DFT results

r2SCAN+U predicts that NiGeTeO6 in P-31c (at 300 K) has a frequency below which phonons contribute 50% of κ_L in 100 nm grains of 108 cm^-1 and a frequency below which phonons contribute 90% of κ_L in 100 nm grains of 283 cm^-1.

r2SCAN gives CdZn2S3 in Cc (at 4 GPa) a lattice parameter along the a axis of 6.673 Å, a cell parameter along the b axis of 11.62 Å, a c of 6.641 Å, a density of 4.630 g/cm^3, an average distance from each atom to its closest neighbor of 2.328 Å and a d_min(Zn–first shell) of 2.290 Å.

HSE06 predicts that a neutral S-on-Se antisite (S(Se)) (site 2 of 3) in Pb5Mg2S4Se3 in R3m (calculated in a cell of 42 atoms) has an average outward breathing displacement of the defect's nearest neighbours of -0.081 Å and a largest host-atom relaxation distance of 0.135 Å.

r2SCAN predicts that Tb3NS3 in Pnma has a Tb-projected ⟨ω_ph⟩ of 117 cm^-1, a N-projected ⟨ω_ph⟩ of 485 cm^-1 and a S-projected ⟨ω_ph⟩ of 229 cm^-1.

r2SCAN gives Pt3SnO8 in P2/m an E_f of -0.9 eV/atom.

r2SCAN predicts that In2Ca2Sr2N in I41/amd has an ε″ (interband, 3 eV) of 11 and an ε″ (interband, 5 eV) of 4.4.

r2SCAN gives ZnPdRuSc in Pmmm a V_zz(Zn) of -2.51 ×10²¹ V/m², a quadrupole asymmetry parameter for zinc of 0.95, an unsigned quadrupole coupling constant (QCC) of Zn of 7.40 MHz and a Zn NQR frequency ν_NQR (highest line) of 1.97 MHz.

r2SCAN predicts that half-Heusler lithium zinc phosphide(3 3 1) has a surface energy of 0.7 J/m².

r2SCAN gives In5Ba6 in Immm a magnetization M of 0.1 μB per atom.

HSE06 gives Cu2SbF8 in C2/m a calculated energy gap of 0.0 eV.

r2SCAN+rVV10 gives Ag2CO2Br2 in C2/m a convex hull distance ΔE_hull of 70 meV/atom, a crystal binding energy relative to isolated atoms of 4.02 eV/atom and a density of 4.54 g/cm^3.

r2SCAN gives ZnCuAgGeTe4 in I-4 a modulus of rigidity (G) of 22 GPa and a Young's modulus of 57 GPa.

GW (G0W0@HSE06) gives delafossite AgAlO2 in R-3m (+0.75% biaxial strain in the (10-10) plane) a calculated energy gap of 3.2 eV. Experimentally, unstrained AgAlO2 (R-3m) has an optical gap of 3.6 eV (powder, diffuse reflectance).

r2SCAN+rVV10 predicts that TbCe2Rb3S6 in C2/m has an electron DOS mass m_de of 1.2 m_0, a CB effective density of states at room temperature of 3.4e+19 cm^-3, an energy difference from the first conduction band to the next with the same spin of 0.09 eV, an energy of the opposite-spin conduction band minimum above the CBM of 0.11 eV, a hole density-of-states effective mass of 14 m_0 and a valence-band effective DOS at room temperature of 1.3e+21 cm^-3.

AMSET (on r2SCAN's bands) predicts that Bi2Mg10Te7 in Imm2 (light: 520, lifetime: 1, gap: G0W0, bands: semilocal) has a μ_n in the cell of 271.8 cm²/(V s) and a hole mobility μ_p in the solar cell of 15.0 cm²/(V s).

r2SCAN predicts that Pt2B in Fm-3m has a wavelength of the dip in R(λ) of 630 nm and a reflectance at the dip minimum of 54 %.